When Zr3NiIrCuAl3 [P-6] is calculated with r²SCAN, the distance between the nearest nickel and aluminum atoms is 2.46 angstrom, the distance between the nearest copper and aluminum atoms is 2.68 angstrom, the distance between the nearest iridium and aluminum atoms is 2.71 angstrom and the distance between the nearest zirconium and iridium atoms is 2.75 angstrom.

In experiments on unstrained CuSbS2 (Pnma), the smallest direct gap is 1.45 eV (powder, diffuse reflectance). We ran r²SCAN on chalcostibite CuSbS2 [Pnma] (-2.4% biaxial strain in the (100) plane) and found that its computed E$_{g}$^dir is 1.228 eV.

When tetragonal Rb$_{3}$KS$_{2}$ [#115] is calculated with HSE, the formation energy is -1.1 eV per atom.

When monoclinic BeAs$_{2}$ [#15] is calculated with HSE, the computed energy gap is 1.0 eV.